First-principles data

We ran r2SCAN on ScReSn<sub>4</sub> (I4/mcm) and found that its bulk modulus B is 100 GPa.
We ran r²SCAN+U on Mn<sub>3</sub>Fe<sub>2</sub>F<sub>12</sub> (P2) and found that its net magnetic moment μ is 0.29 μ_B/atom.
When AcNi<sub>2</sub>As<sub>2</sub> (I4/mmm) is calculated with r²SCAN, for the best-conducting or the mean polarisation (remark: above a zero of ε1 at 1.81 eV that is too damped to count), the ħω_p of the lowest plasmon (most conductive polarisation or polarisation average) is 14.89 eV.
We ran r²SCAN linear response, mean field on BaMnZnAs<sub>2</sub> (I-4m2) and found that its mean-field Néel temperature T_N from linear-response theory is 573 K.
When CaSi<sub>2</sub> (I4<sub>1</sub>/amd) is calculated with PBEsol, the electronic DOS in a window of about ±0.2 eV centered on the Fermi energy is 0.262 states/eV per atom, the polycrystalline shear modulus in the Voigt-Reuss-Hill approximation is 34.86 GPa, the isotropic Young's modulus in the Voigt–Reuss–Hill (VRH) scheme is 88.80 GPa, the elastic stiffness coefficient c<sub>11</sub> is 80.29 GPa, the elastic stiffness coefficient c<sub>12</sub> is 51.49 GPa and the elastic stiffness coefficient c<sub>13</sub> is 41.60 GPa.
When AlCu (R-3m) is calculated with PET-OMAD-S (machine-learned potential), the cell volume per atom is 13.3 Å^3/atom. In experiments on AlCu (C2/m), the volume is 14.03 Å³/atom (diffraction).
When the (11-20) surface of SrZnAlSi2 (P3m1) (6.2 Å film) is calculated with PBE, the workfunction is 3.46 eV.
We ran r2SCAN on Sc<sub>3</sub>Zr<sub>2</sub>Pt<sub>3</sub> (P6<sub>3</sub>/mcm) and found that its formation energy from the elements is -1.01 eV per atom.